crystal  system  theory  remark  ω_max(Γ) [cm-1]  observed
zinc blende ZnTe  +1.6% (001) biaxial strain, out-of-plane dimension fixed  PBEsol  without LO-TO splitting  176  unstrained ZnTe (F-43m): highest zone-centre phonon = 176.8 cm⁻¹ (inelastic neutron scattering at room temperature)
CsCl-type TiRe  -  PET-OMAD-S (machine-learned potential)  without LO-TO splitting  278  -